DFT results

* Cs2LiAlH6 in No. 225: SevenNet-l3i5 (machine-learned potential) volume 15.2 Å³/atom
* In2Ta2O5 in C2/m: r²SCAN volume 21.5 Å³/atom
* cubic Pb2ScTaO6 in Fm-3m: r²SCAN volume 13.4 Å³/atom
* FrPtH2 in Cmcm: HISS volume 23.9 Å³/atom
* ZrTiVS6 in Cm: rVV10 volume 20.2 Å³/atom
* HfPdGe in F-43m: SevenNet-0+D3(BJ) (machine-learned potential) volume 18.6 Å³/atom
* α-NaMnO2 in No. 12: r2SCAN+U volume 10.8 Å³/atom; vs experimental value: volume 10.70 Å³/atom (diffraction)
* Cs2CdGe3Se8 in No. 19: GGA-PBE volume 35.3 Å³/atom; vs experimental value: volume 31.10 Å³/atom (293 K, diffraction)